CoB (Pnma): theory against experiment

### Band gap
| source | value | notes |
|---|---|---|
| PBE | 0.00 eV | calculated |
| PBEsol+SOC | 0.00 eV | calculated |
| AM05 | 0.00 eV | calculated |
| WC | 0.00 eV | calculated |
| r2SCAN0 | 0.00 eV | calculated |
| PBE0 | 0.54 eV | calculated |
| LDA | 0.00 eV | calculated |
| PW91 | 0.00 eV | calculated |
| LDA (VWN) | 0.00 eV | calculated |
| mBJ | 0.00 eV | calculated |
| PBEsol | 0.00 eV | calculated |
| revPBE | 0.00 eV | calculated |
| HSE06 | 0.08 eV | calculated |
| revTPSS | 0.00 eV | calculated |
| experiment | 0 eV | a metal, no gap |

### Entropy at 300 K
| source | value | notes |
|---|---|---|
| PBEsol | 29.62 J/(K mol CoB) | calculated |
| PET-OMAD-S (machine-learned potential) | 29.16 J/(K mol CoB) | calculated |
| experiment | 30.6 J/(mol K) | standard entropy, 298 K |

### Debye temperature
| source | value | notes |
|---|---|---|
| PET-OMat-S (machine-learned potential) | 755.7 K | calculated |
| r2SCAN | 781.5 K | calculated |
| HSE06 | 813.3 K | calculated |
| PBEsol | 780.2 K | calculated |
| PET-OMAD-S (machine-learned potential) | 778.8 K | calculated |
| experiment | 696 K | calorimetric, low-temperature specific heat |

### Volume
| source | value | notes |
|---|---|---|
| LAK | 7.93 Å³/atom | calculated |
| LDA | 7.337 Å³/atom | calculated |
| PBE | 7.74 Å³/atom | calculated |
| HSE06 | 7.416 Å³/atom | calculated |
| r2SCANh | 7.44 Å³/atom | calculated |
| PBEsol | 7.518 Å³/atom | calculated |
| MACE-MPA-0 (machine-learned potential) | 7.758 Å³/atom | calculated |
| r2SCAN+D4 | 7.49 Å³/atom | calculated |
| TPSS | 7.585 Å³/atom | calculated |
| revTPSS | 7.51 Å³/atom | calculated |
| HISS | 7.271 Å³/atom | calculated |
| r2SCAN | 7.553 Å³/atom | calculated |
| PBE0 | 7.41 Å³/atom | calculated |
| r2SCAN-L | 7.69 Å³/atom | calculated |
| experiment | 7.86 Å³/atom | diffraction |

### Lattice thermal conductivity at 300 K
| source | value | notes |
|---|---|---|
| r2SCAN | 37 W/(m K) | calculated |
| experiment | 17 W/(m K) | thermal conductivity |